Measurements on SnPO3F (P21/c) find a volume of 14.88 Å³/atom (diffraction). r2SCAN predicts that SnPO₃F (space group R3, rhombohedral) has a volume of 17.7 Å³/atom. PBE predicts that Nb₅Mo₂Re (space group P4/mmm, tetragonal) has a volume of 17.0 Å³/atom. PBEsol gives defect chalcopyrite CdIn₂Se₄ (space group I4̄, tetragonal) a B_0 of 29 GPa. Measurements on ZnGeN2 (Pna21) find a band gap of 3.4 eV (direct). HSE06 gives ZnGeN₂ (space group P4̄m2, tetragonal) a calculated bandgap of 2.46 eV. r2SCAN predicts that LaNbO3 (space group Pnma) has a ρ of 6.89 g/cc, a decomposition energy (negative if stable) of 162 meV/atom and an atomisation energy per atom of 6.84 eV per atom. PBE predicts that NiAs-type RhTe (compare: structure) has a DFT-PBE energy gap E_g of 0.00 eV. Experimentally, Si3N4 (P63/m) has a shear modulus of 122 GPa (ceramic, 298 K, hot-pressed with Y2O3 sintering aid) and a Young's modulus of 304 GPa (β, ceramic, sintered). r2SCAN gives β-Si₃N₄ (space group P6₃/m, hexagonal) a shear elastic modulus of 131 GPa and a Young's modulus of 336 GPa. r2SCAN gives HfZnGeSi (space group P4/nmm, tetragonal) a ρ of 8.77 g/cc, a decomposition energy (negative if stable) of 63 meV/atom, an atomisation energy per atom of 4.46 eV per atom and a density of states at the Fermi energy of 0.22 per eV per atom. PBEsol gives PtRuAgAl (space group I4̄m2, tetragonal) (on the lattice of TiRuAgAl) a N(E) within ~0.2 eV of E_F of 1.050 states/eV per atom, an average Fermi velocity of 3.203 10⁵ m/s and a spin polarization near the Fermi level of -5.22 %. In the lab, AgNO3 (Pbca) shows a volume of 12.97 Å³/atom (diffraction). LDA predicts that AgNO₃ (space group R3̄c, rhombohedral) has a volume of 11.8 Å³/atom. r2SCAN predicts that Yb₂NiGa (space group Amm2, orthorhombic) has a ρ of 8.97 g/cc, a decomposition energy (negative if stable) of 60 meV/atom, an atomisation energy per atom of 3.31 eV per atom and a density of states at the Fermi energy of 0.93 per eV per atom. the learned potential PET-MAD, at its own relaxed structure and not DFT's predicts that K2NaBF6 (space group I-42m) has a volume V after geometry optimisation with a machine-learned force field of 14.97 Å³/atom, a MLIP formation energy (MLIP-relaxed structures) of -3.089 eV per atom and a machine-learned force field energy above the hull of competing phases at MLFF-optimised geometries of 59 meV/atom. r2SCAN gives CaLuAlO₄ (space group Pc, monoclinic) an E_form of -3.47 eV per atom. GLLB-SC predicts that SnGe₂C₃ (space group Cm, monoclinic) (remark: doubtful) has an average electron effective mass of 0.33 m0. Measurements on unstrained Ga2PAs (alloy, F-43m) find a band gap of 2.0 eV (300 K). HSE03 gives Ga₂PAs (space group R3m, rhombohedral) (on the lattice of In2PAs) a calculated bandgap of 0.00 eV. PBEsol gives PdAgSn₂ (space group P3̄m1, trigonal) a B_0 of 93 GPa.